First-principles data

We ran r²SCAN on LaRhAg2 [No. 139] and found that its enthalpy of formation is -0.38 eV/atom.

When C9H20ClO3PV [No. 2] is calculated with r2SCAN+rVV10, the enthalpy of formation is -0.49 eV/atom.

When SrMn4(PO4)6 [No. 5] is calculated with r2SCAN+U, the enthalpy of formation is -2.25 eV/atom.

When MgCdZnHgS4 [No. 82] is calculated with GGA-PBEsol, the enthalpy of formation is -0.77 eV/atom.

We ran r²SCAN on Ba2Sn(AsO4)2 [R-3m] and found that its enthalpy of formation is -2.08 eV/atom.

When PdZn3 [No. 59] is calculated with r²SCAN, the enthalpy of formation is -0.36 eV/atom.

Experimentally, PdGa (P213) has a formation enthalpy of -143 kJ/mol (by high-temperature direct synthesis calorimetry). We ran GGA-PBEsol on PdGa [No. 198] and found that its enthalpy of formation is -0.70 eV/atom.

When Sr5CaHfO8 [No. 71] is calculated with r²SCAN, the enthalpy of formation is -3.25 eV/atom.

When a random solid solution of NbTaC (23.3% Nb) [No. 225] is calculated with r²SCAN, the enthalpy of formation is -0.68 eV/atom.

We ran r²SCAN on Mg3MnTe4 [P-4m2] and found that its enthalpy of formation is -0.94 eV/atom.

When Hg2Be3S4Se [No. 119] is calculated with GGA-PBEsol, the enthalpy of formation is -0.60 eV/atom.

We ran r²SCAN on BaCuP [P63/mmc] and found that its enthalpy of formation is -0.89 eV/atom.

When Mg3Zn5S5Te3 [No. 156] is calculated with PET-OMat-S (machine-learned potential), the enthalpy of formation is -0.82 eV/atom.

When Ti4TaPd3 [No. 123] is calculated with r2SCAN-L, the enthalpy of formation is -0.36 eV/atom.

We ran r2SCAN+rVV10 on Nb2VO3 [No. 123] and found that its enthalpy of formation is -2.24 eV/atom.

When ZrRu4Si2 [Pnma] is calculated with r²SCAN, the enthalpy of formation is -0.70 eV/atom.

We ran MACE-MPA-0 (machine-learned potential) on Ir3Pd3Ge2Si [No. 38] and found that its enthalpy of formation is -0.32 eV/atom.

We ran r²SCAN on Zr9TiIn2 [No. 123] and found that its enthalpy of formation is -0.17 eV/atom.

We ran LDA on Fe7Pb [No. 139] (remark: doubtful: it includes the strain energy of another functional's geometry) and found that its enthalpy of formation is 0.27 eV/atom.

When NaZrVO5 [No. 15] is calculated with r²SCAN, the enthalpy of formation is -2.94 eV/atom.

We ran GGA-PBEsol on V2CrIr9 [No. 123] and found that its enthalpy of formation is -0.39 eV/atom.

When Cs2HgTiO4 [No. 11] is calculated with r2SCAN+U, the enthalpy of formation is -2.03 eV/atom.

Experimentally, BeBr2 (Ibam) has a formation enthalpy of -369.9 kJ/mol (298 K). We ran revPBE on SiS2-type BeBr2 (remark: it relaxed far from the starting structure) and found that its enthalpy of formation is -1.07 eV/atom.

When Zr4STe7 [No. 156] is calculated with rVV10, the enthalpy of formation is -0.82 eV/atom.

We ran HSE on Ag5Ta3F20 [No. 35] and found that its enthalpy of formation is -2.58 eV/atom.

When TaNb5AsBi5 [No. 44] is calculated with r2SCAN+SOC (remark: doubtful: it includes the strain energy of another functional's geometry), the enthalpy of formation is 0.19 eV/atom.

When Am3N2 [No. 164] is calculated with r2SCAN+rVV10, the enthalpy of formation is -1.16 eV/atom.

When SrFeCr2O8 [No. 164] is calculated with LDA (remark: doubtful: it includes the strain energy of another functional's geometry), the enthalpy of formation is -2.31 eV/atom.

We ran r²SCAN on Pt5Ag3 [C2/m] and found that its enthalpy of formation is -0.01 eV/atom.

We ran BLYP on SrBiO3 [No. 148] (remark: doubtful: it includes the strain energy of another functional's geometry) and found that its enthalpy of formation is -1.81 eV/atom.

When Au2CdSiSe2Te2 [No. 5] is calculated with PBEsol+D3 (remark: doubtful: it includes the strain energy of another functional's geometry), the enthalpy of formation is -0.12 eV/atom.

We ran r²SCAN on CsNdNb2O7 [Pmc21] and found that its enthalpy of formation is -3.08 eV/atom.